Simulation summary

Crystal; Symmetry; Case; experiment; Method; Remark; Result
monoclinic Sn6P2Se3S; C2/m, monoclinic; -; -; r2SCAN+rVV10; -; "abs. cross section per particle volume (small sphere in water, 400–700 nm) 8.4 μm²/μm³; abs. cross section per particle volume (small sphere in water, 700–1350 nm) 4.3 μm²/μm³"
Ba2La7As3Se4S2; I4/mmm; -; -; r²SCAN; -; E_f -2.18 eV atom⁻¹
monoclinic Li2RhO3; C2/m, monoclinic; -; -; r2SCAN+DMFT at 600 K; -; relative DMFT spectral weight of the magnetic ions at the poorer gap edge (taken as 0 for no gap or a gap set by a wide band) 0.00 %
a-Ge0.35S0.33Sb0.32; -; -; -; r2SCAN+rVV10; a learned potential made the glass; density ρ 4.64 g/cm3
orthorhombic C2H3ClCuN(001) surface; Pnma, orthorhombic; top layer 2 H, then C, from the bulk band edges; -; HSE06; -; surface ionisation energy 5.34 eV
Mo3Te4; R-3; Hf substituting for Mo, 1 in 12; -; r²SCAN; -; "a-axis length 10.62 Å; c-axis length 11.92 Å; mean distance between the dopant and its 9 nearest neighbours 2.996 Å; volume change per atom 2.275 %"
monoclinic PdAgZn4; C2/m, monoclinic; -; -; r²SCAN; -; elastic modulus c46 -0.2 GPa
Ga2AlN3; Imm2; -; -; r²SCAN; -; "elastic modulus c44 171 GPa; elastic modulus c55 171 GPa; elastic modulus c66 68.8 GPa"
trigonal YCrSeO6; P-31c, trigonal; -; -; r2SCAN+U; -; "K/G 2.03; compressional wave velocity 7.46 km s⁻¹; shear sound velocity 4.07 km s⁻¹; average sound velocity 4.54 km s⁻¹; Debye temperature 599 K; glass limit of κ_lat 1.7 W/mK"
tetragonal La2Hf3NTe2; I4/mmm, tetragonal; -; -; r²SCAN; -; mean atomic volume 24.9 Å³ per atom
orthorhombic VAl; Cmmm, orthorhombic; -; -; RPA@r2SCAN; -; E_f -0.25 eV atom⁻¹
tetragonal Hf5Fe4Zn; P4/mmm, tetragonal; -; -; r²SCAN; -; "Néel temperature T_N 373 K; magnetic transition temperature (MFA) 521 K; Curie–Weiss temperature 368 K"
Zr4CuAg; P4/mmm; -; -; r²SCAN; -; B_0 110 GPa
InS; C2/m; at 300 K; -; r2SCAN+rVV10; -; "median speed of heat-carrying phonons along the highest-κ direction 2.1 km s⁻¹; median phonon lifetime (heat-carrying modes, κ_max direction) 17 ps"
orthorhombic Ti3Nb2Pt; Cmmm, orthorhombic; -; -; r²SCAN; -; "abs. cross section per particle volume (small sphere in water, 400–700 nm) 13 μm²/μm³; abs. cross section per particle volume (small sphere in water, 700–1350 nm) 3.5 μm²/μm³"
trigonal CaLa2C; P-3m1, trigonal; -; -; r²SCAN; -; "elastic modulus c11 63.5 GPa; elastic modulus c12 30.2 GPa; elastic modulus c13 12.5 GPa; elastic modulus c33 58.0 GPa; elastic modulus c44 4.3 GPa; elastic modulus c14 -1.4 GPa"
tetragonal Zr4IrAl; I422, tetragonal; -; -; r²SCAN; -; calculated band gap with SOC 0.00 eV
LiAg2Cl6; P21/c; -; -; r2SCAN+rVV10; -; density of states at the Fermi level 0.49 per eV per atom
monoclinic Cu2CdSnS4; C2, monoclinic; -; Cu2CdSnS4 (I-42m): band gap = 1.45 eV; HSE06+D3(BJ); -; calculated energy band gap 0.00 eV
vertical PtTeS/GaS heterostructure of monolayers; -; -; -; r2SCAN+rVV10 with HSE06 band edges; this method failed a lab check: barrier for holes; valence-band offset (GaS minus PtTeS) -0.398 eV
monoclinic GdSiO3(OH); P21/c, monoclinic; -; -; r²SCAN; -; "hole effective mass along c 1.4 m₀; m_h* along b 2.2 m₀"
orthorhombic Sc5TiPd6; Immm, orthorhombic; -; -; r²SCAN; -; "abs. cross section per particle volume (small sphere in water, 400–700 nm) 27 μm²/μm³; abs. cross section per particle volume (small sphere in water, 700–1350 nm) 6.5 μm²/μm³"
Ca2SnGeTe4; Cmmm; start: r²SCAN, carriers: holes; -; G₀W₀@r2SCAN, with spin-orbit coupling where it matters, at 300 K; -; G0W0 hole density-of-states effective mass 0.09 m₀
triclinic CsTlIn2ICl3; P1, triclinic; ordering with P1 symmetry, 45% of pairs unlike; -; PBEsol; doubtful; orientationally averaged effective hole mass (harmonic average) 1.149 m₀